First-principles data

HSE predicts that Si on Hf's site next to W on Hf's site in HfZrO4 (space group Pc) (an ordered alloy) has a charge-state transition level (3+/2+) referenced to the VBM of 0.63 eV, a charge-state transition level (3+/2+) under the CBM of 4.95 eV, a charge-state transition level (2+/+) referenced to the VBM of 3.26 eV, a charge-state transition level (2+/+) under the CBM of 2.32 eV, a charge-state transition level (+/0) referenced to the VBM of 3.85 eV and a charge-state transition level (+/0) under the CBM of 1.73 eV.
r²SCAN predicts that AlPt12Mn3 (space group P4/mmm) has a J_s of 0.68 T and a spin polarisation P(E_F) of 20 %.
r²SCAN predicts that RuNb4Ta4 (space group I4/mmm) (remark: metallic, and in good metals electrons carry most of the heat) has a Wiedemann–Franz electronic thermal conductivity at 300 K of 29 W/mK, a bulk/shear modulus ratio of 3.95, a longitudinal speed of sound of 4.64 km/s, a transverse sound velocity of 2.02 km/s, an average sound speed v_avg of 2.28 km/s, a Debye temperature θ_D of 262 K and a minimum lattice contribution to the thermal conductivity of 0.72 W/mK.
r2SCAN+SOC gives C18H14ClNO3 (space group P21) a VB spin splitting of 0.00 meV and a conduction-electron spin splitting of 0.00 meV.
r2SCAN+SOC predicts that p-type carriers in Zn2CuSr2P3 (space group P63/mmc) (remark: The undoped crystal's own electrons and holes change the coefficient by 10 μV/K or more up to 10¹⁹ per cm³ at 600 K and up to 10²⁰ at 900 K, and the second set's often at heavier doping and lower temperature too. Those values hang on the gap, and on giving electrons and holes the same relaxation time. r2SCAN usually makes a gap too narrow. HSE06 gives these bands a gap of 0.81 eV) has an absolute Seebeck coefficient S(T = 600 K) at doping level N = 1e+18 cm⁻³ of 117 uV/K, an absolute Seebeck coefficient S(T = 600 K) at doping level N = 1e+19 cm⁻³ of 316 uV/K, an absolute Seebeck coefficient S(T = 600 K) at doping level N = 1e+20 cm⁻³ of 171 uV/K and an absolute Seebeck coefficient S(T = 600 K) at doping level N = 1e+21 cm⁻³ of 27 uV/K.
r²SCAN gives Zr3RhN (space group Cmcm) a CIE L* of 77, a CIELAB a* of 1, a color parameter b* of 8 and a C* value in CIELAB color space of 8.
r²SCAN predicts that Hg3Yb (space group P63/mmc) has a CIE L* of 86, a CIELAB a* of -2, a color parameter b* of -2 and a C* value in CIELAB color space of 2.
Measurements on WBaO4 (tetragonal, I41/a) find a refractive index of 1.84 (at 1064 nm). r²SCAN gives WBaO4 (space group I41/amd) an electronic dielectric constant of 2.90, an ionic contribution to the dielectric constant of 3.81, an index of refraction of 1.70, a birefringence Δn of 0.100, an electronic zero-frequency reflectivity R(0) of 0.068 and an optical polarizability of 10.7 Å³ per formula unit.
r²SCAN predicts that AlGaCuO4 (space group P4122) (temperature: 600 K) has a phonon frequency below which 50% of the heat is carried of 72 cm^-1 and a phonon frequency below which 90% of the heat is carried of 135 cm^-1.
r²SCAN predicts that CrBeSm3S7 (space group P63) has a F_vib including zero-point energy at 50 K of 42 meV/atom, a F_vib including zero-point energy at 100 K of 39 meV/atom, a F_vib including zero-point energy at 200 K of 24 meV/atom, a F_vib including zero-point energy at 298 K of -1 meV/atom, a F_vib including zero-point energy at 600 K of -117 meV/atom and a F_vib including zero-point energy at 1000 K of -330 meV/atom.
SevenNet-l3i5 (machine-learned potential) gives InTe (space group Fm-3m) (strained +1.5% in shear between [001] and [110]) an elastic strain energy of 0.268 meV/atom and a stress in shear of 0.184 GPa.
PET-OMAD-S (machine-learned potential) predicts that Ti2Nb2C3 (space group R3m) has a Voigt–Reuss–Hill shear modulus of 85.16 GPa, a Hill-averaged Young's modulus of 225.6 GPa, a C11 of 377.8 GPa, a C12 of 96.54 GPa, a C13 of 157.4 GPa and a C33 of 354.9 GPa.
WC gives GaHf2C (space group R3m) (remark: doubtful: it includes the strain energy of another functional's geometry) a formation enthalpy of -0.82 eV atom⁻¹.
r²SCAN gives ZnO (space group P3m1) a C11 of 210 GPa, a C12 of 132 GPa, a C13 of 111 GPa, a C33 of 228 GPa, a C44 of 36.7 GPa and a C14 of 0.0 GPa.
r²SCAN gives Nb4Hf2C3P3 (space group C2/c) a N(E_F) including spin-orbit coupling of 0.26 per eV per atom and a cohesive energy with SOC of 6.89 eV atom⁻¹.
GGA-PBEsol gives InPd2Ca2 (space group Immm) (remark: without LO-TO splitting) an ω_max(Γ) of 200 cm^-1.
MACE-MPA-0+D3(BJ) (machine-learned potential) gives Cs4Sr4AsPBi2 (space group I4mm) a formation enthalpy of -0.74 eV atom⁻¹.
r2SCAN+rVV10 predicts that HgCuSCl (space group Pmma) has a formation enthalpy of -0.50 eV atom⁻¹.
r²SCAN predicts that AmRa2NaO6 (space group Fm-3m) has a first-neighbor distance r(Am–O) of 1.98 Å, a first-neighbor distance r(Na–O) of 2.33 Å and a first-neighbor distance r(Ra–O) of 3.05 Å.
In the lab, NbB (Cmcm) shows a volume of 11.39 Å³/atom (diffraction). HSE06+D3 gives CrB-type NbB a cell volume per atom of 10.9 Å³ per atom.
r²SCAN predicts that RuMgK2H6 (space group P-3m1) (temperature: 300 K) has a third-order anharmonic force in classically sampled thermal configurations as a percent of the harmonic force of 20.
HSE06+SOC gives Sr3BN3 (space group P4/mmm) an intrinsic σ/τ along the a axis at 900 K of 0.0021 ×10¹⁸ per Ω m s and a relaxation-time-normalized electrical conductivity of the undoped crystal parallel to the c axis at 900 K of 0.0023 ×10¹⁸ per Ω m s.
r²SCAN gives ZnAuCa3 (space group C2/m) a DOS(E_F) of 0.68 per eV per atom.
r2SCAN+SOC predicts that neutral C at an interstitial site in GaCu3Pd4 (space group I4/mmm) (vs. pure elements, 32 atoms/cell) (remark: doubtful: it includes the strain energy of another functional's geometry) has an E_form of 3.18 eV.
r2SCAN+rVV10 gives C11H14N2O4 (space group P-1) a conduction-band density-of-states effective mass of 18 m₀, an effective conduction band density of states (300 K) of 1.9e+21 cm⁻³, an energy of the next conduction band above the lowest one of 0.01 eV, a hole effective mass m_p* of 9.5 m₀, a hole density-of-states effective mass of 9.1 m₀ and a valence-band effective DOS at 300 K of 6.9e+20 cm⁻³.
r²SCAN predicts that Co4ScB4 (space group P2/c) has a formation enthalpy of -0.42 eV atom⁻¹.
r2SCAN+rVV10 predicts that Sn4SbAsSe2 (space group P2/m) has an interband contribution to ε_2 at 0.5 eV of 20, an interband contribution to ε_2 at 0.75 eV of 5.0, an interband contribution to ε_2 at 1 eV of 4.4, an interband contribution to ε_2 at 1.25 eV of 12, an interband contribution to ε_2 at 1.5 eV of 46 and an interband contribution to ε_2 at 2 eV of 37.
r2SCAN shifted to the HSE06 gap predicts that Na2Ga2O3 (space group C2/m) has a refractive index in the long-wavelength limit of 1.87, an electronic dielectric constant of 3.52, a refractive index at 589 nm of 1.93, a static electronic birefringence of 0.032, a birefringence at 589 nm of 0.043 and a reciprocal dispersive power of 21.
r²SCAN predicts that Au6SrGe4 (space group I-42m) has a resistivity × MFP, worst axis of 24.1 ×10⁻¹⁶ Ω m².
optB88-vdW predicts that Au2AgKSe2 (space group C2/m) has a cell volume per atom of 28.3 Å³ per atom.
r²SCAN gives Sc2SiSe (space group R-3m) a shear modulus G of 48.5 GPa, a Young's modulus (Y) of 121 GPa, a lateral contraction ratio ν of 0.25, a ρ of 3.96 g/cc, a modulus of hydrostatic compression of 79.3 GPa and a universal anisotropy index (5G_V/G_R + K_V/K_R − 6) of 0.64.
r2SCAN+rVV10 predicts that SrEuBr2F2 (space group P4mm) has an E_hull of 0.0 meV/atom, a cohesive energy of the solid of 4.89 eV atom⁻¹ and a ρ of 5.70 g/cc.